DFT results

tetragonal Ru$_{2}$CoPt$_{4}$Al (P4/mmm) / PET-OMat-S (machine-learned potential) (remark: not the ground state) / bulk modulus 221 GPa
orthorhombic ScIr$_{5}$ (Cmmm) / r2SCAN meta-GGA / width of hyperbolic range 0.00 eV / mean interband ε2 from 800 to 2500 nm 57
cubic Sc$_{4}$Ir$_{7}$P$_{6}$ (Im$\bar{3}$m) / r2SCAN meta-GGA / elastic constant (C11) 273 GPa / elastic constant (C12) 172 GPa / elastic constant (C44) 90.4 GPa
hexagonal BaAuBi (P6$_{3}$/mmc) / r2SCAN+rVV10 / volume 32.2 Å³ per atom [lab value: volume 31.84 Å³/atom (diffraction)]
monoclinic C$_{10}$H$_{18}$I$_{2}$O$_{4}$Sn (C2/c) / r2SCAN+rVV10 / field gradient Vzz (Sn) -48.4 ×10²¹ V/m² / field gradient's asymmetry (Sn) 0.03 / field gradient Vzz (I) 45.0 ×10²¹ V/m² / field gradient's asymmetry (I) 0.12 / quadrupole coupling size (I) 748 MHz / highest NQR line (I) 224 MHz
monoclinic Ag$_{2}$CdSnTe$_{3}$S (Cm) / r2SCAN meta-GGA / electron-phonon coupling λ with 0.05 holes per atom in r2SCAN 0.203 / logarithmic mean energy of the phonons that couple with 0.05 holes per atom in r2SCAN 6.1 meV / superconducting temperature by anisotropic theory with 0.05 holes per atom in r2SCAN 0.0 K / superconducting temperature with 0.05 holes per atom in r2SCAN 0.0 K
K3Mg2PaSe6 (C2/m) / r2SCAN+rVV10 / distance to the next valence band 0.17 eV
trigonal Nd$_{2}$O$_{2}$S (0001)/tetragonal CuInS$_{2}$ (101) / r2SCAN+rVV10 / work of separation 0.515 J/m² / shortest distance across 2.17 Å / interface dipole -1.19 eV
full-Heusler Na$_{2}$TlSb, 121Sb Mössbauer spectrum / r2SCAN+rVV10 / isomer shift against InSb (Sb) 0.16 mm/s / quadrupole coupling (Sb) 0.00 mm/s
GaP, vacancy–zinc defect pair ($\mathrm{V_{P}}$–$\mathrm{Zn_{Ga}}$) / r2SCAN meta-GGA / transition level above valence band (+2/0) 0.17 eV / transition level above valence band (0/-1) 1.20 eV / transition level above valence band (-1/-2) 1.41 eV
tetragonal Sn$_{2}$GeSi$_{5}$ (P$\bar{4}$2m) / DFT (PBEsol) / shear modulus (Hill average) 45.57 GPa / Young's modulus (Hill average) 113.0 GPa / elastic constant C11 116.8 GPa / elastic constant C12 49.87 GPa / elastic constant C13 49.89 GPa / elastic constant C33 119.0 GPa
(11$\bar{2}$0)-oriented hexagonal SrAuAs surface (P$\bar{6}$m2), film 8.8 angstroms in thickness / DFT (PBEsol) / density of states within about 0.2 eV of the Fermi level 0.130 states/eV per atom
La2RhCuGe2 (P-6m2) / r2SCAN meta-GGA / unscreened plasma energy of free electrons 3.75 eV / least unscreened plasma energy over polarisations 1.92 eV / lowest plasmon 13.00 eV / plasmonic quality −ε1/ε2 at 633 nm 0.33 / sunlight absorbed by an opaque piece 44 % / daylight through a 10 nm film 42 %
tetragonal VSn$_{3}$ (I4/mmm) / HSE06 hybrid DFT / calculated band gap 0.00 eV
rhombohedral Li$_{2}$TeI$_{6}$ (R$\bar{3}$) / DFT-LDA (remark: doubtful) / mean electron effective mass 0.79 electron masses
hexagonal BaPd$_{2}$Al (P6$_{3}$/mmc) / r2SCAN meta-GGA / colour CIELAB (L*) 74 / colour CIELAB (a*) 4 / colour CIELAB (b*) 4 / colour CIELAB (C*) 5